Computed values

| compound | symmetry | system | functional | remark | result | observed |
|---|---|---|---|---|---|---|
| Sc6Zn2In intermetallic | Immm, No. 71 | - | r²SCAN | - | energy of formation -0.30 eV per atom | - |
| zirconium chromium antimonide (Zr6CrSb2) | P-62m, No. 189 | - | LDA | - | density of states within about 0.2 eV of the Fermi level 0.933 states/eV per atom | - |
| ordered Hg0.25Cd0.75Se | P-43m, No. 215 | hole-type charge carriers | HSE06 + SOC | - | highest power factor over relaxation time (with a coefficient of at least 100 microvolt per K, 600 K) 22 ×10¹⁰ W/(m K² s) | - |
| film of SrTl(110) (Pm-3m) on copper tantalum selenide (110) (P-43m) | - | - | r2SCAN+rVV10 with HSE06 band edges | this method failed a lab check: a barrier's change between two metals on one substrate | electron barrier 0.42 eV; hole barrier 1.98 eV | - |
| PuSn3 | Pm-3m | - | r²SCAN | - | states at Fermi level with spin-orbit coupling 0.99 per eV per atom | - |
| FeGe | Pnma | - | r²SCAN | - | states at the Fermi level per eV per atom of its element (Fe 3d) 0.45; states at the Fermi level per eV per atom of its element (Ge 4s) 0.039; states at the Fermi level per eV per atom of its element (Ge 4p) 0.15 | - |
| rubidium strontium thallium iodide (RbSr2TlI6) | R3, No. 146 | - | r2SCAN+SOC | - | volume 49.3 Å³ per atom | - |
| cerium vanadium antimonide (CeVSb3) | Pbcm, No. 57 | - | r2SCAN+rVV10 | - | nearest neighbours (V–Sb) 2.75 Å; nearest neighbours (Sb–Sb) 3.05 Å; nearest neighbours (Ce–Sb) 3.26 Å | - |
| Bi2GeO5 | Cmc21 | +1% biaxial strain in the (100) plane | r²SCAN | - | volume 14.8 Å³ per atom | unstrained Bi2GeO5 (Cmc21): volume 14.46 Å³/atom (diffraction) |
| Hf2Ti3Co2Pd13 intermetallic | P4/mmm, No. 123 | - | r²SCAN | - | energy of formation -0.66 eV per atom | - |
| manganese chromium tin oxide (Mn3Cr3Sn2O16) | Cm, No. 8 | - | r2SCAN+U | - | other spins edge below the valence band top 1.03 eV; other spins edge above the conduction band bottom 1.55 eV | - |
| NiCuSn4 intermetallic | P4/mmm, No. 123 | shear strain of +3.6% between the [110] and [001] directions | r²SCAN | - | density of states within about 0.2 eV of the Fermi level 0.355 states/eV per atom; shear stress 0.872 GPa | - |
| Tl2GeI2Cl2 | I4/mmm | - | HSE06 | - | theoretical band gap 1.93 eV | - |
| ordered Ba3BiSb0.5As0.5 | P21/c, No. 14 | - | r2SCAN+rVV10 | - | mean Bader basin volume (Ba) 35.1 Å³; mean Bader basin volume (Bi) 72.2 Å³; mean Bader basin volume (Sb) 61.6 Å³; mean Bader basin volume (As) 49.7 Å³ | - |
| cesium lithium technetium iodide (CsLiTcI6) | P312, No. 149 | - | r2SCAN+rVV10 | - | mean Bader charge (Cs) 0.84 e; mean Bader charge (Li) 0.90 e; mean Bader charge (Tc) 1.06 e; mean Bader charge (I) -0.47 e | - |
| ordered Ba0.5Sr0.5Si2 | C2221, No. 20 | - | r²SCAN | - | theoretical band gap 0.00 eV | - |
| La3Mg3Ir2Pd intermetallic | P-62m, No. 189 | - | r²SCAN | - | elastic constant (C11) 104 GPa; elastic constant (C12) 55.8 GPa; elastic constant (C13) 64.9 GPa; elastic constant (C33) 115 GPa; elastic constant (C44) 37.8 GPa | - |
| CrLuO6Po | P-31c, No. 163 | - | r²SCAN | - | largest spin moment within a sphere 2.09 μB | - |
| AgGa2Al6 | C2/c | - | r²SCAN | - | electrons per atom (filled shells, Al 3p) 2.0; band centre from the Fermi level (filled shells, Al 3p) -4.29 eV | - |
| Hf2MoIn | P4/mmm | - | r²SCAN | - | theoretical band gap with spin-orbit coupling 0.00 eV | - |
| GeLi4Na2S2Sb | I-4m2, No. 119 | - | vdW-DF3-opt2 | - | volume 19.0 Å³ per atom | - |
| BiCLa4Sb | Cmcm, No. 63 | - | r2SCAN+rVV10 | - | net spin moment (with spin-orbit coupling) 1.23 μB per formula unit | - |
| Ca8Pd intermetallic | Fm-3m, No. 225 | wavelength: 633, thickness: 10 | GGA-PBEsol | - | mean absorption of a small sphere in water from 400 to 700 nm 67.2 μm² per μm³; mean absorption of a small sphere in water from 700 to 1350 nm 5.9 μm² per μm³; mean ε2 of the transitions between bands from 800 to 2500 nm 25.9 | - |
| FrRbTe | Pnma | - | r2SCAN+rVV10 | - | energy of formation -1.22 eV per atom | - |
| vanadium silicide (V5Si) | Cmmm, No. 65 | - | r²SCAN | - | field gradient Vzz (Si) 0.16 ×10²¹ V/m²; field gradient's asymmetry (Si) 0.59 | - |
| Ti5Ir4Cu intermetallic | P4/mmm, No. 123 | - | r²SCAN | - | states at Fermi level with spin-orbit coupling 0.97 per eV per atom; cohesive energy with spin-orbit coupling 5.99 eV/atom | - |
| niobium tungsten boride (NbWB) | Cmcm, No. 63 | - | GGA-PBEsol | - | volume 12.7 Å³ per atom | - |
| calcium platinum silicide (Ca2Pt3Si) | P63/mmc, No. 194 | - | r²SCAN | metallic, and in good metals electrons carry most of the heat | bulk over shear modulus 2.16; longitudinal sound speed 4.51 km/s; transverse sound speed 2.41 km/s; mean sound speed 2.69 km/s; Debye temperature 306 K; minimum lattice thermal conductivity 0.76 W/(m K) | - |
| Fm-3m KI(100) on F-43m ZnSe(100), fit 2 | - | - | r2SCAN+rVV10 with HSE06 band edges | - | valence offset (film less substrate) -1.15 eV; conduction offset (film less substrate) 1.22 eV | - |
| two-layer PdTe | - | - | r2SCAN+rVV10 | this method failed a lab check: work of separation | work of separation 0.847 J/m² | - |
| calcium yttrium telluride (CaY2Te4) | Imma, No. 74 | T/K = 300 | r2SCAN+rVV10 | - | lattice thermal conductivity 3.5 W/(m K); isotopically pure lattice thermal conductivity 3.6 W/(m K); lattice thermal conductivity in 100 nm grains 2.2 W/(m K); lattice thermal diffusivity 3.0 mm²/s; isochoric heat capacity 1.18 MJ/(m³ K); heat capacity weighted anharmonic linewidth percent of frequency 1.1 | - |
| full-Heusler Fe2GeTi | Fm-3m, No. 225 | - | SCAN+rVV10 | doubtful: it includes the strain energy of another functional's geometry | energy of formation -0.51 eV per atom | - |